{"compound": "Ga4InPt3Ca2", "space_group": "P-4m2", "system": "Ca_{Ga}^{0} (site 2 of 3), cell size N_atoms = 30", "method": "DFT-PBEsol", "DOS near EF (about ±0.4 eV) [states/eV per atom]": 0.441}
{"compound": "AuNiS2", "space_group": "P63/mmc", "method": "DFT-r2SCAN", "largest local spin moment inside an integration sphere [μB]": 0.78, "mean spin splitting ⟨ΔEs⟩ of the filled bands (topmost 1 eV) [eV]": 0.013, "mean spin-splitting energy over the first 1 eV of the unoccupied bands [eV]": 0.010, "maximum current spin polarization [%]": 0.0, "total energy of the lowest non-AM ordering minus that of the lowest AM ordering [meV per magnetic atom]": -4.3}
{"compound": "(110)-oriented Cu2NiMo surface", "space_group": "P4mm", "system": "9.1 Å thick", "method": "MS-PBEl", "WF [eV]": 4.30}
{"compound": "NpSc2Cs3Te6", "space_group": "C2/m", "method": "DFT-HSE06", "theoretical band gap Eg [eV]": 1.56}
{"compound": "FeLuCsSe3", "space_group": "P21/m", "method": "r2SCAN+rVV10", "E_f [eV/atom]": -1.45}
{"compound": "NaBa3Nd3Si6O20", "space_group": "Ama2", "method": "DFT-r2SCAN", "elastic stiffness C11 [GPa]": 175, "elastic stiffness C12 [GPa]": 70.9, "elastic stiffness C13 [GPa]": 54.6, "elastic stiffness C22 [GPa]": 147, "elastic stiffness C23 [GPa]": 59.5, "elastic stiffness C33 [GPa]": 144}
{"compound": "Co(0001) contact to ML BiOBr", "method": "r2SCAN+rVV10 with HSE06 band edges", "remark": "this method failed a lab check: a barrier's change between two contacts, against spectra", "Schottky barrier to the valence band [eV]": 3.52}
{"compound": "3R-MoSeS", "space_group": "R3m", "system": "holes", "method": "r2SCAN+SOC", "remark": "The undoped crystal's own electrons and holes change the coefficient by 10 μV/K or more up to 10¹⁸ per cm³ at 900 K, and the second set's often at heavier doping and lower temperature too. Those values hang on the gap, and on giving electrons and holes the same relaxation time. r2SCAN usually makes a gap too narrow. HSE06 gives these bands a gap of 1.33 eV", "peak τ-scaled power factor σS²/τ at 300 K [×10¹⁰ W/(m K² s)]": 3.9, "peak τ-scaled power factor σS²/τ at 600 K [×10¹⁰ W/(m K² s)]": 11, "peak τ-scaled power factor σS²/τ at 900 K [×10¹⁰ W/(m K² s)]": 20}
{"compound": "TcHfY6Si8O28", "space_group": "P1", "method": "DFT-r2SCAN", "remark": "the magnetic order is undecided", "net magnetization [μB per atom]": 0.11}
{"compound": "Mg7Ca", "space_group": "P-6m2", "method": "DFT-r2SCAN", "imaginary part of the dielectric constant due to interband transitions at 3 eV": 3.0, "imaginary part of the dielectric constant due to interband transitions at 5 eV": 1.2}
{"compound": "AlTiRh2", "space_group": "Fm-3m", "method": "DFT-r2SCAN", "imaginary part of the dielectric constant due to interband transitions at 0.5 eV": 24, "imaginary part of the dielectric constant due to interband transitions at 0.75 eV": 46, "imaginary part of the dielectric constant due to interband transitions at 1 eV": 24, "imaginary part of the dielectric constant due to interband transitions at 1.25 eV": 6.1, "imaginary part of the dielectric constant due to interband transitions at 1.5 eV": 6.6, "imaginary part of the dielectric constant due to interband transitions at 2 eV": 18}
{"compound": "(10-11)-oriented Nb7Sr6O21 surface", "space_group": "R-3", "system": "outermost layer SrO, subsurface NbO2 and O", "method": "DFT-r2SCAN", "WF [eV]": 3.07}
{"compound": "Ir6ZrHfB", "space_group": "F-43m", "system": "+3% (001) biaxial strain, out-of-plane dimension fixed", "method": "DFT-PBEsol", "DOS near EF (about ±0.2 eV) [states/eV per atom]": 0.421, "E_strain [meV per atom]": 49.88, "average in-plane stress (tensile positive) [GPa]": 17.67}
{"compound": "Pd9Sr2Ba", "space_group": "R-3m", "method": "DFT-r2SCAN", "DOS at the Fermi level [per eV per atom]": 0.84}
{"compound": "SrRh4P3", "space_group": "P4/mmm", "method": "DFT-PBEsol", "DOS near EF (about ±0.2 eV) [states/eV per atom]": 0.351}
{"compound": "copper silver sulfide (AgCuS)", "space_group": "Cmcm", "system": "(001)-plane biaxial strain: -2%", "method": "DFT-HSE06", "theoretical band gap Eg [eV]": 0.59, "experiment": "unstrained AgCuS (room-temperature orthorhombic (beta), Cmc21): band gap 0.9 eV (optical diffuse reflectance)"}
{"compound": "ZnSi3ON4", "space_group": "Cc", "method": "DFT-r2SCAN", "theoretical band gap Eg [eV]": 4.03}
{"compound": "wurtzite LiF", "space_group": "P63mc", "method": "DFT-r2SCAN", "incompressibility [GPa]": 58, "experiment": "LiF (NaCl structure, Fm-3m): bulk modulus 67.1 GPa (298 K, adiabatic)"}
{"compound": "CrLiGeTe3", "space_group": "P21/m", "method": "r2SCAN+rVV10", "average volume per atom [Å³/atom]": 25.2}
{"compound": "BaP3", "space_group": "C2/m", "method": "r2SCAN+rVV10", "remark": "without LO-TO splitting", "highest optical phonon frequency at Γ [cm⁻¹]": 450}
{"compound": "V3SrO9", "space_group": "C2221", "method": "r2SCAN shifted to the HSE06 gap", "na(589 nm)": 2.01, "refractive index along the b axis at 589 nm": 0.62, "RI at 589 nm (along c)": 1.90}
{"compound": "BiCu4Sr", "space_group": "F-43m", "method": "DFT-r2SCAN", "plasma energy ħω_p [eV]": 3.86, "rms electron group velocity at EF [×10⁵ m/s]": 6.42, "resistivity–mean free path product (ρλ) [×10⁻¹⁶ Ω m²]": 21.6}
{"compound": "RhAgSe2", "space_group": "R3m", "system": "element: Ag", "method": "r2SCAN+rVV10, harmonic", "lowest Γ-point optical phonon frequency (r2SCAN, negative if imaginary) [cm⁻¹]": 38, "highest optical phonon frequency at the Gamma point calculated with r2SCAN without LO/TO splitting [cm⁻¹]": 258, "minimum r2SCAN phonon frequency at cell-doubling zone-boundary points (negative if imaginary) [cm⁻¹]": 4, "softest unstable phonon frequency calculated with the r2SCAN functional (negative, or 0 if there is none) [cm⁻¹]": -16, "ω_max (r2SCAN) [cm⁻¹]": 260}
{"compound": "SrEr2O4", "space_group": "Pnma", "method": "DFT-r2SCAN", "effective mass of electrons along the crystallographic b axis [m_e]": 0.50, "electron effective mass along the c axis [m_e]": 0.81, "me*[100] [m_e]": 1.2}